DFT results

Calculations on RbCuMnTe2 (I-4m2) with r²SCAN+rVV10 yield a vibrational entropy at 50 K of 45.5 J/(mol K), a vibrational entropy at 100 K of 105.0 J/(mol K), a vibrational entropy at 200 K of 181.5 J/(mol K), a vibrational entropy at 298 K of 229.5 J/(mol K), a vibrational entropy at 600 K of 315.5 J/(mol K) and a vibrational entropy at 1000 K of 379.0 J/(mol K). With r²SCAN+U, we obtain for Li2VSiO5 (P4/nmm) a vibrational entropy at 50 K of 6.3 J/(mol K), a vibrational entropy at 100 K of 27.9 J/(mol K), a vibrational entropy at 200 K of 84.6 J/(mol K), a vibrational entropy at 298 K of 138.6 J/(mol K), a vibrational entropy at 600 K of 263.7 J/(mol K) and a vibrational entropy at 1000 K of 369.9 J/(mol K). Calculations on pharmacolite (CaHAsO4·2H2O) with r²SCAN+rVV10 yield a vibrational entropy at 50 K of 14 J/(mol K), a vibrational entropy at 100 K of 51 J/(mol K), a vibrational entropy at 200 K of 127 J/(mol K), a vibrational entropy at 298 K of 192 J/(mol K), a vibrational entropy at 600 K of 342 J/(mol K) and a vibrational entropy at 1000 K of 473 J/(mol K). With r²SCAN+U, we obtain for tungsten(IV) oxide (WO2) (P4_2/mnm) a vibrational entropy at 50 K of 2.7 J/(mol K), a vibrational entropy at 100 K of 12.0 J/(mol K), a vibrational entropy at 200 K of 34.2 J/(mol K), a vibrational entropy at 298 K of 54.0 J/(mol K), a vibrational entropy at 600 K of 98.7 J/(mol K) and a vibrational entropy at 1000 K of 135.0 J/(mol K). In the lab, WO2 (P21/c) shows a standard entropy of 50.58 J/(mol K) (298 K). With DFT (r2SCAN), we obtain for Ir3Ge7 (Im-3m) a vibrational entropy at 50 K of 24 J/(mol K), a vibrational entropy at 100 K of 100 J/(mol K), a vibrational entropy at 200 K of 233 J/(mol K), a vibrational entropy at 298 K of 324 J/(mol K), a vibrational entropy at 600 K of 493 J/(mol K) and a vibrational entropy at 1000 K of 619 J/(mol K). Calculations on K2SrNb6Cl18 (R-3) with DFT (r2SCAN) yield a vibrational entropy at 50 K of 108 J/(mol K), a vibrational entropy at 100 K of 308 J/(mol K), a vibrational entropy at 200 K of 648 J/(mol K), a vibrational entropy at 298 K of 886 J/(mol K), a vibrational entropy at 600 K of 1336 J/(mol K) and a vibrational entropy at 1000 K of 1677 J/(mol K). With DFT (r2SCAN), we obtain for Dy2Cu(SO4)2(TeO3)2 (P-1) a vibrational entropy at 50 K of 36 J/(mol K), a vibrational entropy at 100 K of 122 J/(mol K), a vibrational entropy at 200 K of 286 J/(mol K), a vibrational entropy at 298 K of 420 J/(mol K), a vibrational entropy at 600 K of 716 J/(mol K) and a vibrational entropy at 1000 K of 964 J/(mol K). Calculations on NiGa(BO3)2 (P-1) with r²SCAN+U yield a vibrational entropy at 50 K of 3 J/(mol K), a vibrational entropy at 100 K of 19 J/(mol K), a vibrational entropy at 200 K of 71 J/(mol K), a vibrational entropy at 298 K of 124 J/(mol K), a vibrational entropy at 600 K of 252 J/(mol K) and a vibrational entropy at 1000 K of 365 J/(mol K). Calculations on BaMo2TeO9 (P21) with DFT (r2SCAN) yield a vibrational entropy at 50 K of 32 J/(mol K), a vibrational entropy at 100 K of 94 J/(mol K), a vibrational entropy at 200 K of 204 J/(mol K), a vibrational entropy at 298 K of 292 J/(mol K), a vibrational entropy at 600 K of 484 J/(mol K) and a vibrational entropy at 1000 K of 640 J/(mol K). With r²SCAN+rVV10, we obtain for C8H18Cl4Si2 (P-1) a vibrational entropy at 50 K of 64 J/(mol K), a vibrational entropy at 100 K of 150 J/(mol K), a vibrational entropy at 200 K of 301 J/(mol K), a vibrational entropy at 298 K of 419 J/(mol K), a vibrational entropy at 600 K of 704 J/(mol K) and a vibrational entropy at 1000 K of 986 J/(mol K). With DFT (r2SCAN), we obtain for silver tantalate (AgTaO3) (R3c) a vibrational entropy at 50 K of 16.0 J/(mol K), a vibrational entropy at 100 K of 45.0 J/(mol K), a vibrational entropy at 200 K of 95.5 J/(mol K), a vibrational entropy at 298 K of 133.5 J/(mol K), a vibrational entropy at 600 K of 211.5 J/(mol K) and a vibrational entropy at 1000 K of 272.5 J/(mol K). Calculations on Ba2MnTaO6 (I4/mmm) with r²SCAN+U yield a vibrational entropy at 50 K of 17 J/(mol K), a vibrational entropy at 100 K of 62 J/(mol K), a vibrational entropy at 200 K of 155 J/(mol K), a vibrational entropy at 298 K of 230 J/(mol K), a vibrational entropy at 600 K of 385 J/(mol K) and a vibrational entropy at 1000 K of 508 J/(mol K). Calculations on Zn4P6N12Se (I-43m) with DFT (r2SCAN) yield a vibrational entropy at 50 K of 14 J/(mol K), a vibrational entropy at 100 K of 69 J/(mol K), a vibrational entropy at 200 K of 198 J/(mol K), a vibrational entropy at 298 K of 315 J/(mol K), a vibrational entropy at 600 K of 610 J/(mol K) and a vibrational entropy at 1000 K of 872 J/(mol K). Calculations on Cs2LuF5 (C2/m) with DFT (r2SCAN) yield a vibrational entropy at 50 K of 52.0 J/(mol K), a vibrational entropy at 100 K of 124.0 J/(mol K), a vibrational entropy at 200 K of 228.0 J/(mol K), a vibrational entropy at 298 K of 298.4 J/(mol K), a vibrational entropy at 600 K of 431.2 J/(mol K) and a vibrational entropy at 1000 K of 532.0 J/(mol K). With r²SCAN+rVV10, we obtain for β-indium(III) iodate (In(IO3)3) a vibrational entropy at 50 K of 35 J/(mol K), a vibrational entropy at 100 K of 98 J/(mol K), a vibrational entropy at 200 K of 213 J/(mol K), a vibrational entropy at 298 K of 303 J/(mol K), a vibrational entropy at 600 K of 497 J/(mol K) and a vibrational entropy at 1000 K of 654 J/(mol K). Calculations on Ba4Fe2S4I5 (I4/m) with r²SCAN+rVV10 yield a vibrational entropy at 50 K of 128 J/(mol K), a vibrational entropy at 100 K of 290 J/(mol K), a vibrational entropy at 200 K of 504 J/(mol K), a vibrational entropy at 298 K of 642 J/(mol K), a vibrational entropy at 600 K of 897 J/(mol K) and a vibrational entropy at 1000 K of 1086 J/(mol K). Calculations on LuZnPO (R-3m) with DFT (r2SCAN) yield a vibrational entropy at 50 K of 10.4 J/(mol K), a vibrational entropy at 100 K of 34.4 J/(mol K), a vibrational entropy at 200 K of 77.6 J/(mol K), a vibrational entropy at 298 K of 110.4 J/(mol K), a vibrational entropy at 600 K of 175.2 J/(mol K) and a vibrational entropy at 1000 K of 224.8 J/(mol K). With DFT (r2SCAN), we obtain for ordered Mg0.75Hg0.25S (Pmn2_1) a vibrational entropy at 50 K of 8.2 J/(mol K), a vibrational entropy at 100 K of 20.4 J/(mol K), a vibrational entropy at 200 K of 42.6 J/(mol K), a vibrational entropy at 298 K of 59.6 J/(mol K), a vibrational entropy at 600 K of 92.2 J/(mol K) and a vibrational entropy at 1000 K of 117.2 J/(mol K). With DFT (r2SCAN), we obtain for Ca2RhNbO6 (P2_1/c) a vibrational entropy at 50 K of 7 J/(mol K), a vibrational entropy at 100 K of 38 J/(mol K), a vibrational entropy at 200 K of 118 J/(mol K), a vibrational entropy at 298 K of 188 J/(mol K), a vibrational entropy at 600 K of 339 J/(mol K) and a vibrational entropy at 1000 K of 461 J/(mol K). With DFT (r2SCAN), we obtain for PbAs2O6 (P-31m) a vibrational entropy at 50 K of 18.0 J/(mol K), a vibrational entropy at 100 K of 49.5 J/(mol K), a vibrational entropy at 200 K of 111.6 J/(mol K), a vibrational entropy at 298 K of 167.4 J/(mol K), a vibrational entropy at 600 K of 297.0 J/(mol K) and a vibrational entropy at 1000 K of 404.1 J/(mol K). Calculations on MgNb2S4 (Pnnm) with DFT (r2SCAN) yield a vibrational entropy at 50 K of 6.3 J/(mol K), a vibrational entropy at 100 K of 32.2 J/(mol K), a vibrational entropy at 200 K of 100.1 J/(mol K), a vibrational entropy at 298 K of 155.4 J/(mol K), a vibrational entropy at 600 K of 268.1 J/(mol K) and a vibrational entropy at 1000 K of 355.6 J/(mol K). With r²SCAN+rVV10, we obtain for K2HI (Pnma) a vibrational entropy at 50 K of 31.6 J/(mol K), a vibrational entropy at 100 K of 71.2 J/(mol K), a vibrational entropy at 200 K of 120.8 J/(mol K), a vibrational entropy at 298 K of 153.6 J/(mol K), a vibrational entropy at 600 K of 217.2 J/(mol K) and a vibrational entropy at 1000 K of 266.8 J/(mol K). Calculations on K2BaCr2O8 (R-3m) with DFT (r2SCAN) yield a vibrational entropy at 50 K of 47 J/(mol K), a vibrational entropy at 100 K of 124 J/(mol K), a vibrational entropy at 200 K of 247 J/(mol K), a vibrational entropy at 298 K of 339 J/(mol K), a vibrational entropy at 600 K of 530 J/(mol K) and a vibrational entropy at 1000 K of 686 J/(mol K). Calculations on cubic barium ruthenium trioxide (BaRuO3) with DFT (r2SCAN) yield a vibrational entropy at 50 K of 7.0 J/(mol K), a vibrational entropy at 100 K of 29.5 J/(mol K), a vibrational entropy at 200 K of 78.5 J/(mol K), a vibrational entropy at 298 K of 117.5 J/(mol K), a vibrational entropy at 600 K of 196.5 J/(mol K) and a vibrational entropy at 1000 K of 258.5 J/(mol K). Calculations on Dy3Au3Sb4 (I-43d) with DFT (r2SCAN) yield a vibrational entropy at 50 K of 79 J/(mol K), a vibrational entropy at 100 K of 199 J/(mol K), a vibrational entropy at 200 K of 354 J/(mol K), a vibrational entropy at 298 K of 450 J/(mol K), a vibrational entropy at 600 K of 623 J/(mol K) and a vibrational entropy at 1000 K of 750 J/(mol K). Calculations on orthorhombic LISe (LiInSe2) with r²SCAN+rVV10 yield a vibrational entropy at 50 K of 23.2 J/(mol K), a vibrational entropy at 100 K of 55.2 J/(mol K), a vibrational entropy at 200 K of 106.0 J/(mol K), a vibrational entropy at 298 K of 141.2 J/(mol K), a vibrational entropy at 600 K of 208.0 J/(mol K) and a vibrational entropy at 1000 K of 258.0 J/(mol K). Measurements on it find a standard entropy of 146.6 J/(mol K) (298.15 K, adiabatic calorimetry). With DFT (r2SCAN), we obtain for half-Heusler ZrCoSb (F-43m) a vibrational entropy at 50 K of 5.4 J/(mol K), a vibrational entropy at 100 K of 25.2 J/(mol K), a vibrational entropy at 200 K of 63.3 J/(mol K), a vibrational entropy at 298 K of 90.3 J/(mol K), a vibrational entropy at 600 K of 140.4 J/(mol K) and a vibrational entropy at 1000 K of 178.2 J/(mol K). With DFT (r2SCAN), we obtain for monoclinic Cr3Se4 (C2/m) a vibrational entropy at 50 K of 18.9 J/(mol K), a vibrational entropy at 100 K of 72.1 J/(mol K), a vibrational entropy at 200 K of 165.2 J/(mol K), a vibrational entropy at 298 K of 228.2 J/(mol K), a vibrational entropy at 600 K of 346.5 J/(mol K) and a vibrational entropy at 1000 K of 434.7 J/(mol K). Calculations on RbMgCl3 (P63/mmc) with r²SCAN+rVV10 yield a vibrational entropy at 50 K of 30.5 J/(mol K), a vibrational entropy at 100 K of 76.5 J/(mol K), a vibrational entropy at 200 K of 144.5 J/(mol K), a vibrational entropy at 298 K of 190.0 J/(mol K), a vibrational entropy at 600 K of 274.5 J/(mol K) and a vibrational entropy at 1000 K of 337.5 J/(mol K). With r²SCAN+rVV10, we obtain for PSe (C2/m) a vibrational entropy at 50 K of 12.4 J/(mol K), a vibrational entropy at 100 K of 27.8 J/(mol K), a vibrational entropy at 200 K of 51.2 J/(mol K), a vibrational entropy at 298 K of 68.0 J/(mol K), a vibrational entropy at 600 K of 100.8 J/(mol K) and a vibrational entropy at 1000 K of 125.8 J/(mol K). With DFT (r2SCAN), we obtain for zinc aluminate spinel (ZnAl2O4) (Fd-3m) a vibrational entropy at 50 K of 2.1 J/(mol K), a vibrational entropy at 100 K of 13.3 J/(mol K), a vibrational entropy at 200 K of 50.4 J/(mol K), a vibrational entropy at 298 K of 90.3 J/(mol K), a vibrational entropy at 600 K of 188.3 J/(mol K) and a vibrational entropy at 1000 K of 271.6 J/(mol K). In experiments on it, the standard entropy is 87 J/(mol K) (cubic, 298 K). Calculations on BaAgP (P63/mmc) with r²SCAN+rVV10 yield a vibrational entropy at 50 K of 18.3 J/(mol K), a vibrational entropy at 100 K of 49.2 J/(mol K), a vibrational entropy at 200 K of 92.7 J/(mol K), a vibrational entropy at 298 K of 120.9 J/(mol K), a vibrational entropy at 600 K of 171.9 J/(mol K) and a vibrational entropy at 1000 K of 210.0 J/(mol K).